Calculated properties

crystal & symmetry & case & theory & remark & highest phonon wavenumber at q = 0 (without LO–TO splitting) [cm-1] & experimental value \\
\hline
Ni1 Pd3 S4 & P4$_2$/m & - & r2SCAN meta-GGA & without LO-TO splitting & 404 & - \\
B1 C4 Cu1 N4 & P$\bar{4}$3m & -0.8% isotropic strain within the (001) plane & DFT (PBEsol) & without LO-TO splitting & 2267 & - \\
K1 O1 & C2/m & - & DFT (PBEsol) & without LO-TO splitting & 858 & K1 O1 (Cmce): highest zone-centre phonon = 762 cm⁻¹ (powder, Raman) \\
monoclinic As$_2$Se$_3$ & - & under uniaxial strain of -2% in the [001] direction & MACE-MPA-0+D3(BJ) (machine-learned potential) & doubtful: it relaxed to a cell whose proportions differ from the given one's by over 8%; without LO-TO splitting & 254 & - \\